Simulation summary

| Compound | Space group | Case | Functional | Remark | Mean atomic volume [Å^3/atom] | experimental value |
|---|---|---|---|---|---|---|
| tetragonal Ti₅Bi₄ intermetallic | I4/m | - | r2SCAN | - | 24.0 | - |
| monoclinic NpGeBr₆ | C2/m | - | r2SCAN+rVV10 | - | 32.5 | - |
| orthorhombic zirconium selenide (Zr₃Se) | Pnma | - | r2SCAN | - | 20.8 | - |
| orthorhombic cadmium beryllium selenide (CdBe₂Se₃) | Fdd2 | - | r2SCAN+rVV10 | - | 20.3 | - |
| rhombohedral sodium palladium silicide (Na₆PdSi₂) | R3̄m | - | r2SCAN | - | 24.0 | - |
| monoclinic cesium cadmium neptunium iodide (CsCdNpI₆) | C2 | - | r2SCAN+U | - | 52.4 | - |
| ZnIn8 | I4/mmm | at 2 GPa | SCAN+rVV10 | - | 23.4 | - |
| orthorhombic potassium gold hydride (K₂AuH) | Cmcm | - | r2SCAN+rVV10 | - | 28.0 | - |
| rhombohedral calcium rhodium boride (CaRh₁₂B₆) | R3̄m | - | r2SCAN | - | 12.5 | - |
| RuB2-type osmium diboride | - | at a pressure of 6 GPa | revTPSS | - | 8.9 | OsB2 (Pmmn) at ambient pressure: volume = 9.18 Å³/atom (diffraction) |
| rhombohedral CdMgSSe | R3m | - | r2SCAN+SOC | - | 25.7 | - |
| rhombohedral cesium lead neptunium sulfide (Cs₂PbNp₃S₈) | R3m | - | r2SCAN+rVV10 | - | 33.9 | - |
| Nb12Ge3Sb | Cmmm | - | r2SCAN | - | 17.4 | - |
| monoclinic Y₃CSe | C2/c | - | r2SCAN | - | 23.8 | - |
| cubic ScAuLiAl intermetallic | F4̄3m | - | r2SCAN | - | 16.4 | - |
| tetragonal FeK₂GeTe₄ | I4̄2m | under uniaxial strain of +0.5% in the [001] direction | M06-SX | - | 32.8 | - |
| triclinic C₃₂H₃₂N₂O₂ | P1̄ | - | r2SCAN+rVV10 | - | 9.0 | - |
| cubic Laves phase Fe₂Lu | - | - | r2SCAN | - | 15.8 | - |
| HgBr | I4/mmm | - | r2SCAN+D3(BJ) | - | 30.4 | volume = 30.00 Å³/atom (diffraction) |
| trigonal potassium mercury indium fluoride (KHgInF₆) | P3̄1c | - | r2SCAN | - | 18.1 | - |
| hexagonal MgAu₂Ga intermetallic | P6₃/mmc | - | r2SCAN | - | 18.1 | volume = 17.91 Å³/atom (297 K, diffraction) |
| CrPt5 | P-62m | - | PBEsol | not the ground state | 14.7 | - |
| thenardite-type cadmium orthosilicate | - | - | vdW-DF2 | - | 13.6 | - |
| BaHfP2 | R-3m | - | r2SCAN+SOC | - | 24.5 | - |
| monoclinic tin copper sulfide (Sn₂Cu₅S₇) | C2 | ε_biax = +2.4% in the (100) plane | CHGNet 0.3.0 (machine-learned potential) | - | 20.0 | unstrained Sn2Cu5S7 (C2): volume = 19.59 Å³/atom (293 K, diffraction) |
| Cd4Sb2Te | I4/mmm | - | WC | - | 31.9 | - |
| A15 triniobium germanide | Pm3̄n | - | LAK | - | 17.7 | volume = 17.25 Å³/atom (diffraction) |
| monoclinic dimagnesium tricarbide | C2/m | - | HSE06 | - | 10.8 | - |
| BP3N6 | P21/c | - | r2SCAN | - | 9.6 | - |
| NiAu2CuSn2 | Immm | +2.25% uniaxial strain along [001] | PBEsol | - | 17.4 | - |
| C15 ytterbium dialuminide | - | - | r2SCAN | - | 20.0 | - |
| monoclinic InSn₃Bi intermetallic | P2₁/m | - | r2SCAN+rVV10 | - | 28.8 | - |